Gold
First electron affinity: 2.31 eV

Mercury
First electron affinity: no stable anion

Thallium
First electron affinity: 0.32 eV

Lead
First electron affinity: 0.36 eV

Bismuth
First electron affinity: 0.94 eV

Astatine
First electron affinity: 2.42 eV